First-principles data

BiAc5S4 (#87) by r2SCAN+rVV10 => net magnetization 0.00 μB/atom
rutile-type SiO2, (001) facet, 5.4 Å film by SevenNet-l3i5 (machine-learned potential) => surface formation energy 0.70 J/m2; vs expt.: SiO2 (amorphous): mean surface energy 0.26 J/m² (296 K, total surface energy (enthalpy), heat of solution)
tetragonal GeO2, +4.5% biaxial strain in the (100) plane by PBE0@PBE => calculated smallest direct gap 3.220 eV; vs expt.: unstrained GeO2 (rutile, P42/mnm): band gap 4.68 eV (10 K, optical absorption)
VSe (#194), on the lattice of NiSe by HSE03 => net magnetization 1.15 μB/atom
ordered Hf0.5Ti1.5N (#38) by PBEsol (remark: without LO-TO splitting) => ω_max(Γ) 629 cm-1
bulk Janus 2H-MoSSe, -1% biaxial strain in the (0001) plane by HSE06@PBE => calculated band gap 1.27 eV; vs expt.: MoSSe (P3m1): band gap 1.96 eV (film, 1 layer, 13 K, scanning tunnelling spectroscopy)
CoP2 (Pnnm) by r2SCAN => highest Γ-point phonon frequency without LO–TO splitting 485 cm-1, frequency of the lowest-lying optical mode 230 cm-1, root-mean-square vibrational frequency 315 cm-1
Rh5Co2Nb (#123) by r2SCAN (remark: the magnetic order is undecided) => net magnetization 0.74 μB/atom